Simulation summary

wurtzite gallium phosphide (uniaxially strained by -1.2% along [11-20]) was studied in PBE (remark: doubtful), where its mean electronic relative permittivity equals 10.29. Experimentally, unstrained GaP (F-43m) has an electronic permittivity of 9.11.